Simulation summary

According to DFT-r2SCAN, SrRh3Si2 (strontium rhodium silicide) (space group No. 74) has a spectral reflectance R(λ) at 450 nm of 46 %, a spectral reflectance R(λ) at 550 nm of 51 %, a spectral reflectance R(λ) at 633 nm of 51 % and a spectral reflectance R(λ) at 650 nm of 53 %.
At the DFT-r2SCAN level, the Ca-Au-In compound Ca2Au3In (space group No. 69) shows a density of states at the Fermi energy including spin-orbit interaction of 0.45 per eV per atom.
According to DFT-r2SCAN, Sc4Co2Ga5 (space group P2/m) has a saturation magnetization of 0.069 T and a spin polarization at E_F of -17 %.
At the mBEEF level, V4Cd5O12 (vanadium cadmium oxide) (space group No. 15) (lattice parameters set to V4Mn5O12 values) shows a magnetic moment of 0.29 Bohr magnetons per atom.
According to HSE06+BSE, the (100) surface of KBH4 (space group P42/nmc) (4.6 Å film) has an E_B of the lowest-lying direct exciton of 2.401 eV and an E_X (lowest bright state) of 4.200 eV.
According to r2SCAN+U, BaFe2O14P4 (space group No. 2) (T = 600 K) has a lattice contribution to the thermal conductivity parallel to a of 1.8 W m-1 K-1, a κ_L,b of 1.7 W m-1 K-1 and a c-axis phonon thermal conductivity k_ph of 1.8 W m-1 K-1.
At the r2SCAN+U level, NaBaUO4 (sodium barium uranium oxide) (space group No. 107) shows a m_e* of 3.00 m_0.
According to DFT-r2SCAN, ThRhH6 (space group R-3m) has a position of the reflectivity dip of 700 nm and a dip reflectance of 15 %.
At the r2SCAN with the coupling to phonons level, Sc4Ni2C5 (scandium nickel carbide) (space group No. 25) shows a linear specific heat coefficient at the r2SCAN level of 6.86 mJ/(mol K²).
According to PET-OMat-S (machine-learned potential), AsGaIn5P5 (space group No. 156) ((11-20) biaxial strain, ε = -2%) has a lowest zone-center optical phonon frequency (negative if imaginary) of 30.88 cm⁻¹.
According to DFT-PBEsol, ordered TiIn0.5Al0.5 (space group No. 119) (remark: without LO-TO splitting) has a highest optical phonon frequency at Γ of 307 cm⁻¹.
At the r2SCAN shifted to the HSE06 gap level, Ba2N6P2Th (space group No. 166) shows a zero-frequency electronic refractive index of 2.22, a high-frequency dielectric constant of 4.92, an index of refraction at 589 nm of 2.30, a zero-frequency electronic birefringence Δn(0) of 0.251, a Δn at 589 nm of 0.294 and an Abbe number V_d of 21.
According to DFT-r2SCAN, ordered In0.5Ga1.5O3 (space group No. 2) has an electron Fröhlich coupling constant of 1.20, a binding energy of the electron polaron of 83 meV, a conduction-band polaron mass of 0.31 m_0 and an effective longitudinal optical phonon frequency of 68 meV.
According to r2SCAN+rVV10, PdSnS4 (palladium tin sulfide) (space group No. 10) has a calculated volume deformation potential of the minimum direct band gap of 2.90 eV and a bulk modulus (K) of 27.6 GPa.
At the DFT-r2SCAN level, VPd3 (space group Pm-3m) (at 600 K) (remark: metallic, and in good metals electrons carry most of the heat; by PBEsol, their part is 22 W/(m K) at 300 K; the lattice part leaves out scattering by electrons, so may be too high) shows a lattice component of thermal conductivity (κ_l) of 2.7 W m-1 K-1, a κ_L (isotopically pure) of 2.7 W m-1 K-1, a lattice thermal conductivity including grain-boundary scattering (100 nm grains) of 2.4 W m-1 K-1, a thermal diffusivity of the lattice of 0.94 mm²/s, an isochoric heat capacity Cv of 2.81 MJ/(m³ K) and a C_v-weighted anharmonic phonon linewidth as % of frequency of 3.8.
At the HSE06 with spin–orbit coupling level, GaAs0.375P0.625/Al0.375Ga0.625As0.0625P0.9375 on GaP(001) shows a band offset CBM(second layer) − CBM(first layer) of -0.216 eV, a band offset VBM(first layer) − VBM(second layer) of 0.472 eV, a calculated bandgap of the first layer of 1.890 eV and a calculated bandgap of the second layer of 2.146 eV.
At the DFT-HSE06 level, chalcopyrite As2MgSi shows a calculated band gap E_g of 1.84 eV. Experimentally, it has an optical gap of 1.83 eV (at an unstated temperature).
According to r2SCAN+rVV10 with HSE06 band edges, the Ba2ZnSb2 (110) [Ibam]/SrIn2P2 (0001) [P63/mmc] interface has a band offset VBM(film) − VBM(substrate) of -0.283 eV and a band offset CBM(film) − CBM(substrate) of -0.670 eV.
At the DFT-r2SCAN level, Au2In2NiPdZr2 (space group No. 115) shows a product of resistivity and electron mean free path along the least favourable axis of 15.0 ×10⁻¹⁶ Ω m².
At the r2SCAN+rVV10 level, Pm-3m NdZn(110) on R-3m B(01-12) (remark: this method failed a lab check: work of separation) shows an ideal work of separation (W_sep) of 3.11 J/m².
At the DFT-HSE06 level, B19 PtV (uniaxial strain ∥ [001]: +3%) shows a lowest zone-center optical phonon frequency (negative if imaginary) of -49.46 cm⁻¹.
At the DFT-r2SCAN level, the Nb-W-Al compound NbW6Al (space group No. 123) ((001) biaxial strain, ε = +1.6%) shows a density of electronic states g(E) within roughly 0.2 eV on either side of the Fermi level of 0.741 states/eV per atom, an E_strained − E_unstrained of 9.336 meV per atom and an average in-plane stress (σ_xx + σ_yy)/2 (tensile > 0) of 5.684 GPa.
At the DFT-r2SCAN level, Ti6Ta2Nb (space group Ibam) shows an enthalpy of formation of 0.08 eV atom⁻¹.
According to DFT-r2SCAN, IrSbP (space group P21/c) has an ε(0) of 24.6.
At the r2SCAN and r2SCAN+rVV10 level, CaAs2S4 (space group P1) shows a max. EO coefficient r_ij of 25.3 pm/V, a max. electro-optic FOM (n³r) of 631 pm/V and a max. EO figure of merit n³r/ε_r (ε_r parallel to the field) of 34.7 pm/V.
At the DFT-r2SCAN level, the La-Ni-In compound LaNiIn (space group No. 62) shows an interband imaginary permittivity ε″ at 3 eV of 15 and an interband imaginary permittivity ε″ at 5 eV of 5.6.
At the r2SCAN+rVV10 level, cubic perovskite CaHfO3 shows a volumetric mass density of 6.55 g cm⁻³ and a cohesive energy E_c of 7.02 eV atom⁻¹.
According to DFT-r2SCAN, Al on Si's site next to interstitial Cu in alpha-quartz SiO2 (space group P3221) (remark: the host may rearrange around Al_Si–Cu_i(-2)) has a metastable (2-/-) charge transition level above the VBM of 5.46 eV.
At the r2SCAN+rVV10 level, BNaP2Rb2 (space group No. 12) shows an effective mass of holes in the b direction of 1.0 m_0, a m_h* (8° from c) of 3.6 m_0 and a hole effective mass at 8° from the normal to the bc plane of 13 m_0.
At the r2SCAN+rVV10 level, Ag2GaSe3 (silver gallium selenide) (space group No. 9) shows a stiffness coefficient c11 of 72.6 GPa, a stiffness coefficient c12 of 52.2 GPa, a stiffness coefficient c13 of 49.2 GPa, a stiffness coefficient c22 of 86.5 GPa, a stiffness coefficient c23 of 47.5 GPa and a stiffness coefficient c33 of 81.1 GPa.
According to LDA+U, CoBr2 (space group P-3m1) has a maximum spin magnetic moment on a single atom of 2.573 μ_B. Experiment gives it an ordered moment of 2.8 μB (for Co, neutron diffraction).
At the DFT-r2SCAN level, As2Gd5IO10 (space group No. 12) shows an average Bader volume per Gd atom of 15.0 Å3, an average Bader volume per As atom of 14.3 Å3, an average Bader volume per O atom of 14.0 Å3 and an average Bader volume per I atom of 35.8 Å3.